Calculated properties

Experiment gives SrB4O7 (Pmn21) an optical gap of 10.33 eV (orthorhombic Pmn21, optical absorption edge). r2SCAN0 gives SrB4O7 [Pmn21] a computed VBM–CBM gap of 10.50 eV.
PBEsol gives Pt2Nb3Ti3 [R32] a computed VBM–CBM gap of 0.00 eV.
PBEsol predicts that the (001) CuCo6Ti5 surface [Immm] (18.1-Å-thick slab) has a computed VBM–CBM gap of 0.00 eV.
In experiments on Cr2N (P-31m), the band gap is 0 eV (metallic, no gap). HSE06 gives Cr2N [P21/c] a computed VBM–CBM gap of 0.73 eV.
HSE06 gives half-Heusler ZrFeTe a computed VBM–CBM gap of 1.78 eV.
BEEF-vdW gives Mn5Fe6Si [Immm] a computed VBM–CBM gap of 0.00 eV.
HSE06 gives MgSc4ZrN6 [C2/m] a computed VBM–CBM gap of 1.22 eV.
HSE06+D3 predicts that N8H32SiTe3Br24 [Pm-3m] has a computed VBM–CBM gap of 2.31 eV.
HSE06 gives Zn2TeI3 [P21/c] a computed VBM–CBM gap of 2.82 eV.
r2SCAN+rVV10 gives Al4Co [R-3m] a computed VBM–CBM gap of 0.00 eV.
r2SCAN+rVV10 predicts that ordered HgSe0.8S0.2 [R3m] has a computed VBM–CBM gap of 0.00 eV.
r2SCAN+rVV10 gives NbSeSBr2 [P-1] a computed VBM–CBM gap of 1.57 eV.
HSE06 predicts that C15H12O2 [P21] has a computed VBM–CBM gap of 4.89 eV.
evGW0@PBEsol gives InSc2N3 [I4/mmm] (under biaxial strain of +2.25% in the (001) plane) a computed VBM–CBM gap of 1.78 eV.
HSE06 predicts that NiPt2Fe [P4/mmm] (under biaxial strain of -0.5% in the (001) plane) has a computed VBM–CBM gap of 0.00 eV.
Hartree-Fock predicts that CdAuTlS2 [P2/c] has a computed VBM–CBM gap of 6.06 eV.
MS2 gives 1T-VCl2 a computed VBM–CBM gap of 2.82 eV.
r²SCAN predicts that SrN3F [P21/m] has a computed VBM–CBM gap of 4.83 eV.
r2SCAN+D3(BJ)-ATM predicts that InRh2V2 [I4/mmm] has a computed VBM–CBM gap of 0.00 eV.
HISS predicts that N2O [Pnma] has a computed VBM–CBM gap of 8.37 eV.
LDA gives VMoNbS6 [Cm] (-1% biaxial strain in the (001) plane) a computed VBM–CBM gap of 0.00 eV.
LDA predicts that NiPt2Mg [Cmmm] has a computed VBM–CBM gap of 0.00 eV.
HSE06 predicts that ThNiBa2O6 [P63/mmc] has a computed VBM–CBM gap of 3.18 eV.
r²SCAN gives MgCu2GeTe4 [I-42m] (at 2 GPa) a computed VBM–CBM gap of 0.40 eV.
r²SCAN predicts that GaZnCu2 [Pmmn] has a computed VBM–CBM gap of 0.00 eV.
HSE06 gives Ra3(AsO4)2 [P-3m1] a computed VBM–CBM gap of 5.75 eV.
DD-RSH-CAM predicts that Ga2MgO4 [Cmce] has a computed VBM–CBM gap of 5.47 eV.
GW (G₀W₀@r2SCAN) gives Bi2CaO6 [P-31m] (start: r²SCAN) a computed VBM–CBM gap of 2.92 eV.
r2SCAN+rVV10 gives SnCs2Te2Se [C2/m] a computed VBM–CBM gap of 1.74 eV.
r²SCAN gives Ni3N [P6322] (-1% uniaxial strain along [11-20]) a computed VBM–CBM gap of 0.00 eV.
HSE06 gives CsAsOF2 [P212121] a computed VBM–CBM gap of 5.39 eV.
LDA predicts that Y3SiC [Pm-3m] (on the lattice of Sc3SiC) has a computed VBM–CBM gap of 0.00 eV.